First-principles data

We ran DFT-LDA on Sn2O3 (R-3, #148) (-1.2% biaxial strain in the (0001) plane) and found that its theoretical band gap E_g is 2.36 eV.

When SrCaZn2As3 (C2/m) is calculated with HSE, the theoretical band gap E_g is 0.83 eV.

We ran OFR2 on GaNb4C3 (P6_3/mmc, #194) and found that its theoretical band gap E_g is 0.00 eV.

We ran GGA-PBEsol on Sn3P4 (P-43m, #215) and found that its theoretical band gap E_g is 0.60 eV.

When CdPdSr (P-6m2, #187) is calculated with HSE, the theoretical band gap E_g is 0.00 eV.

We ran HSE on FeNi4Cu2 (C2/m) and found that its theoretical band gap E_g is 0.00 eV.

When UOS (P2_13, #198) is calculated with HSE, the theoretical band gap E_g is 2.35 eV.

When CdP2 (Pna21) is calculated with r²SCAN, the theoretical band gap E_g is 1.63 eV. When CdP2 (phase not stated) is measured, the band gap is 2.02 eV.

When TlSiF5 (Imm2, #44) is calculated with r²SCAN, the theoretical band gap E_g is 5.80 eV.

When Ti2ZrN3 (Immm, #71) is calculated with r²SCAN, the theoretical band gap E_g is 0.00 eV.

We ran HSE on Mg2SeTe (I-42d, #122) and found that its theoretical band gap E_g is 3.21 eV.

We ran HSE on BiLaCaSrO6 (Pc, #7) and found that its theoretical band gap E_g is 3.93 eV.

We ran r2SCANh on Bi4GeTe7 (P-3m1, #164) (on the r2SCAN+rVV10 structure) and found that its theoretical band gap E_g is 1.12 eV. When it is measured, the band gap is 0.17 eV (layered, alternating Bi2Te3 quintuple and GeBi2Te4 septuple layers, PbBi4Te7 type, single crystal, 23 K, ARPES).

When a random alloy of In0.75Al0.25N (P63mc) is calculated with HSE, the theoretical band gap E_g is 1.52 eV.

When Pb5S2I6 (C2/m, #12) is calculated with r2SCAN0, the theoretical band gap E_g is 3.39 eV. Experimentally, it has a band gap of 1.73 eV (diffuse reflectance).

We ran HSE on Zn3Cd3SeTe5 (P3m1, #156) and found that its theoretical band gap E_g is 1.18 eV.

We ran rMS-RPBEl on AlMn3Cr2 (P4/mmm, #123) (at 10 GPa) and found that its theoretical band gap E_g is 0.00 eV.

When Rb5I4Br (I4/mmm, #139) is calculated with HSE, the theoretical band gap E_g is 4.88 eV.

When RhFeTi4 (P4/mmm, #123) is calculated with DFT-LDA, the theoretical band gap E_g is 0.00 eV.

We ran HSE on ZnHg2K3F9 (P-3m1, #164) and found that its theoretical band gap E_g is 3.13 eV.

When the (010) surface of Ga2InAs2Sb (Cm, #8) (6.3 Å film) is calculated with r2SCAN+D4, the theoretical band gap E_g is 0.51 eV.

We ran PBE0 on NbTaMg2Ca2N6 (C2, #5) (1 + 1 superlattice) and found that its theoretical band gap E_g is 3.07 eV.

We ran vdW-DF-cx on La5Nb2O12 (C2/m) (+1.5% uniaxial strain along [100]) and found that its theoretical band gap E_g is 0.00 eV.

When La3BiTe2 (Cmmm) is calculated with HSE, the theoretical band gap E_g is 0.00 eV.

When InAgTe2 (P-4m2, #115) is calculated with G0W0 with spin-orbit coupling, the theoretical band gap E_g is 0.47 eV. When InAgTe2 (I-42d) is measured, the band gap is 0.96 eV.

We ran HSE on Ag3LaF6 (P2_1/c, #14) and found that its theoretical band gap E_g is 3.16 eV.

When Li4Ta3NbO12 (Im-3m) is calculated with HISS, the theoretical band gap E_g is 4.30 eV. In the lab, LiNb0.25Ta0.75O3 (alloy, R3c) shows a band gap of 4.18 eV (diffuse reflectance).

We ran HSE on Cs3BAs2 (C2/c, #15) and found that its theoretical band gap E_g is 2.29 eV. As measured, Cs3BAs2 (monoclinic) has a band gap of 1.8 eV (single crystal).

We ran HSE06 with spin-orbit coupling on Ag2HgGeSe2S2 (C2) and found that its theoretical band gap E_g is 1.04 eV.

We ran HSE on CrScO2Cl2 (Pmm2, #25) and found that its theoretical band gap E_g is 3.55 eV.

When NpBaK2F8 (I-4m2, #119) is calculated with r²SCAN, the theoretical band gap E_g is 1.79 eV.

We ran HSE on CeNaRb2Br6 (P2_1/c, #14) and found that its theoretical band gap E_g is 4.83 eV.